Calculated properties

Q: What does r2SCAN meta-GGA give for YMgRhSi$_{2}$ (#12)?
A: The real part of the dielectric function at 633 nm is 5.5 and the imaginary part of the dielectric function at 633 nm is 18.

Task: estimate the r2SCAN meta-GGA result for Sr$_{7}$Pd$_{24}$ZrO$_{32}$ (#204).
Answer: mass density 7.87 g/cc, energy above the convex hull of competing phases 26 meV per atom, E$_{coh}$ per atom 4.58 eV/atom and DOS(E$_{F}$) 0.09 per eV per atom

Q: What does r2SCAN+rVV10 give for Cs4AgAuP2 (C2/m)?
A: The energy above hull (E$_{hull}$) is 0.0 meV per atom, the E$_{coh}$ per atom is 2.67 eV/atom, the mass density is 5.55 g/cc and the formation energy per atom including spin-orbit coupling is -0.517 eV/atom.

Q: What does SCAN give for B2 RuGa?
A: The enthalpy of formation is -0.31 eV/atom.
As measured, it has a formation enthalpy of -70.8 kJ/mol (by direct synthesis calorimetry).

Task: estimate the r2SCAN meta-GGA result for Y$_{3}$NS$_{3}$ (#62) (T/K = 600).
Answer: v$_{median}$ of heat carriers along the axis of smallest κ 2.2 km s⁻¹ and median relaxation time τ of the heat carriers in the most thermally resistive direction 6.8 ps

Q: What does HSE06 hybrid DFT give for A-type yttrium sesquioxide (uniaxial strain ∥ [1$\bar{1}$00]: -3.6%, transverse dimensions constant)?
A: The electron band mass is 0.76 m_0.

Task: estimate the RS-DDH result for Ba$_{2}$CaO$_{3}$ (#71).
Answer: theoretical bandgap 4.10 eV

Q: What does r2SCAN meta-GGA give for Ca3CuGa3Ge2 (P-62m)?
A: The zz component of the Ca electric-field-gradient tensor in its principal axis system is -1.16 ×10²¹ V/m², the EFG asymmetry (Ca) is 0.90, the Ca quadrupolar coupling constant C$_{Q}$ (absolute value) is 1.15 MHz, the highest NQR transition frequency for Ca is 0.225 MHz, the zz component of the Cu electric-field-gradient tensor in its principal axis system is 0.46 ×10²¹ V/m² and the EFG asymmetry (Cu) is 0.00.

Task: estimate the HSE06 hybrid DFT result for FeRhTeO$_{6}$ (#102).
Answer: theoretical bandgap 2.43 eV

Task: estimate the r2SCAN with HSE06 band edges result for the amorphous HfSiO$_{4}$/crystalline Zr$_{3}$HfN$_{4}$ interface, interfacial oxygen 7 nm⁻² (remark: a learned potential made the glass; doubtful).
Answer: hole injection barrier 4.066 eV

Task: estimate the r2SCAN meta-GGA result for ordered Hf$_{0.5}$Zr$_{0.5}$B$_{2}$ (#47).
Answer: electronic DOS in a window of about ±0.2 eV centered on the Fermi energy 0.089 states/eV per atom, Voigt–Reuss–Hill shear modulus 247.8 GPa, Hill-averaged Young's modulus 560.0 GPa, Poisson's ratio from the Hill-averaged bulk and shear moduli 0.130, longitudinal wave speed c$_{L}$ in a polycrystal 8.232 km s⁻¹ and speed of sound (shear waves, polycrystal) 5.368 km s⁻¹
As measured, Hf0.5Zr0.5B2 (alloy, P6/mmm) has a Young's modulus of 528.2 GPa (98% dense, micro-indentation).

Task: estimate the r2SCAN+rVV10 result for non-crystalline Si$_{0.67}$Ca$_{0.33}$O$_{x}$N$_{y}$ (N/(N+O) = 0.18) (remark: a learned potential made the glass; this method failed its lab check; its conductivities tend to be low).
Answer: Allen–Feldman (AF) thermal conductivity at T = 300 K 0.877 W/m·K and thermal diffusivity at 300 K 0.442 mm²/s